Simulation summary

[r2SCAN meta-GGA] Y6Sc2Al in P42/mnm: volume per atom = 29.5 Å^3/atom
[optB86b-vdW] B20 MnSi, +2.25% biaxial strain in the (001) plane: DOS near E_F (about ±0.2 eV) = 0.723 states/eV per atom, spin polarization near the Fermi level = -45.93 %, largest on-site spin moment = 1.053 Bohr magnetons; vs experimental value: unstrained MnSi (cubic B20, P213): ordered moment 0.4 μB (for Mn, 0 K)
[r2SCAN meta-GGA] Rb2TlHoF6 in I4/m: average volume of rubidium atoms by Bader partitioning = 28.1 Å^3, average volume of thallium atoms by Bader partitioning = 29.1 Å^3, average volume of holmium atoms by Bader partitioning = 12.9 Å^3, average volume of fluorine atoms by Bader partitioning = 17.8 Å^3
[r²SCAN+rVV10] trigonal Ge2Sb2Te5, V_Te[0], site 2d at 1/3 2/3 0.41, Te-rich: formation enthalpy = 1.59 eV